Task: estimate the DFT-LDA result for Cs2LaBiS4 (space group P2/m, monoclinic) (lattice parameters set to Rb2LaBiS4 values).
Answer: theoretical band gap 1.72 eV

Task: estimate the HSE06 hybrid DFT result for K2O2 (space group Cmce, orthorhombic).
Answer: theoretical band gap 4.12 eV

Q: What does rMS-RPBEl give for Ti5GeSi2 (space group I4/mcm, tetragonal)?
A: The theoretical band gap is 0.00 eV.

Q: What does HSE06 hybrid DFT give for Mg2CdZnS4 (space group P3m1, trigonal) (biaxially strained by +2.4% in the (0001) plane, cell otherwise fixed)?
A: The theoretical band gap is 2.95 eV.

Q: What does rSCAN give for MnCo2Ga3 (space group P4/mmm, tetragonal) (P = 12 GPa)?
A: The theoretical band gap is 0.00 eV.

Q: What does HSE06 hybrid DFT give for Pb3Po2Br2 (space group C2/m, monoclinic)?
A: The theoretical band gap is 1.13 eV.

Q: What does HSE06 hybrid DFT give for In4AlP5 (space group Imm2) (on the lattice of In4AlAs5)?
A: The theoretical band gap is 1.16 eV.
Experiment gives Al0.2In0.8P (P63mc) a band gap of 1.8 eV (nanostructure, 300 K, broad cathodoluminescence peak assigned to the shell).

Task: estimate the HSE06 hybrid DFT result for KAgCoBr4 (space group I-4, tetragonal).
Answer: theoretical band gap 3.40 eV

Q: What does r2SCAN meta-GGA give for Y3HfRu4 (space group P4/mmm, tetragonal)?
A: The theoretical band gap is 0.00 eV.

Task: estimate the HSEsol result for TiZr3S4Se4 (space group P3m1, trigonal) (uniaxial ε_[1-100] = +1%, ε_⊥ = 0).
Answer: theoretical band gap 0.87 eV

Task: estimate the DFT (PBEsol) result for AgMnO2 (space group C2/m, monoclinic) (remark: not the ground state).
Answer: theoretical band gap 0.00 eV
When it is measured, the band gap is 1.43 eV (powder, indirect optical transition).

Task: estimate the HSE06 hybrid DFT result for Bi6ZrO8(PO4)2 (space group C2, monoclinic).
Answer: theoretical band gap 4.08 eV

Task: estimate the HSE06 hybrid DFT result for GeO2 (space group P-31m, trigonal).
Answer: theoretical band gap 3.13 eV
When GeO2 (amorphous) is measured, the optical gap is 5.6 eV (absorption edge, fused glass).

Q: What does GW (G0W0@r²SCAN) give for CaMg3(CO3)4 (space group R32, rhombohedral)?
A: The theoretical band gap is 9.04 eV.

Task: estimate the r2SCAN meta-GGA result for GdFe4Al8 (space group I4/mmm, tetragonal).
Answer: theoretical band gap 0.00 eV

Task: estimate the HSE06 hybrid DFT result for K3GdSb2O6 (space group P-3m1, trigonal).
Answer: theoretical band gap 3.78 eV